When unstrained AlN (P63mc) is measured, the volume is 10.43 Å³/atom (diffraction). PBEsol gives cubic aluminium nitride (space group F-43m) (-1% biaxial strain in the (001) plane) an atomic volume of 10.4 Å^3/atom. r²SCAN gives potassium sodium beryllium hydride (K3NaBe2H8) (space group P-3m1) an atomic volume of 13.6 Å^3/atom. r²SCAN predicts that SnSi8C (space group R3m) has an atomic volume of 19.4 Å^3/atom. r²SCAN gives S2 Se1 Te2 Zn5 (space group Cm) (-1% biaxial strain in the (001) plane) an atomic volume of 23.3 Å^3/atom. r²SCAN gives NaInCl4 (sodium tetrachloroindate) (space group I-4) (remark: doubtful: two programs disagree under PBEsol) an atomic volume of 33.5 Å^3/atom. r2SCAN+U gives lead nickel palladium oxide (Pb2NiPdO6) (space group R3) an atomic volume of 12.4 Å^3/atom. AM05 predicts that the W-Pt-Cu compound WPtCu (space group P4/nmm) (+2% biaxial strain in the (110) plane) has an atomic volume of 14.2 Å^3/atom. r²SCAN gives BaNi2Zn3 (space group Cmcm) an atomic volume of 17.7 Å^3/atom.